DFT results

compound	space group	system	measured	theory	calculated bandgap energy [eV]
BiZr2Sb	P6_3/mmc	-	-	r²SCAN+rVV10	0.00
PbZn2SiN4	Pmn21	-	-	HSE06	1.49
NbCrF6	I4/mmm	-	-	HSE06	2.49
Al5Fe6	C2/m	-	-	r2SCAN	0.00
Ba3Sc2Cu2O5S2	I4/mmm	-	band gap = 3.27 eV (powder, diffuse reflectance)	LAK	2.19
Co8Y3LaP8	P4/mmm	-	-	r2SCAN	0.00
CuGdOS	P4/nmm	-	-	r2SCAN	1.98
AlTlPAs	R3m	on the lattice of InAlPAs	-	r²SCAN+D3(BJ)-ATM	0.59
C18H6Ag2N14	P2_1/c	-	-	HSE06	1.91
CuNa4KO2Te	P4/mmm	-	-	HSE06	2.47
Tl2Sc2UTe6	C2/m	-	-	r²SCAN+rVV10	0.58
ScIn3S6	R3	-	-	HSE06	2.31
HgCdTe2	Pbcn	-	-	HSE06	1.50
Ca2Na	P-3m1	-	-	r2SCAN	0.00
FeCo2GaC	P4/mmm	-	-	r²SCAN+rVV10	0.00
Cu3Pt4Sb	I4/mmm	-	-	HSE06	0.00
Li2SrPbSb2	P-3m1	-	-	r²SCAN+rVV10	0.80
In2Sr4CaBaO2	I4/mmm	-	-	HSE06	0.00
NaLi2LaCl6	R3	-	-	HSE06	6.52
In3Pd2Au	P4/mmm	-	-	HSE06	0.00
Pd2AlGe	P21/c	on the lattice of Pd2AlSn	-	HISS+SOC	0.00
ZrTiCr2Ge2	P4/nmm	-	-	r2SCAN	0.00
Mg3TeSe2	Cc	-	-	HSE06	3.25
SrBaCs2Sb2	Pmma	2 + 2 superlattice	-	DD-r²SCANH	2.07
C12H11Br4NO2	P2_1	-	-	HSE06	5.07
CdLi2SiS2Se2	Cc	-	-	GLLB-SC	3.51
beta-cristobalite SiO2	I-42d	-	SiO2 (phase not stated): band gap = 9.0 eV (300 K)	mBEEF	6.39
Cr3Sr5F19	P1	-	-	r²SCAN+U	2.92
Tc8Mn3Cu3Ca2O24	Pmmm	-	-	r²SCAN+U	0.41
InBO3	P-62c	-	InBO3 (R-3c): band gap = 5.4 eV (powder)	G0W0 with spin-orbit coupling	4.51
V2Sr3O6	P-1	-	-	r²SCAN+U	1.08
ZrY2O5	C2/c	-	-	DD-r²SCANH with spin-orbit coupling	5.86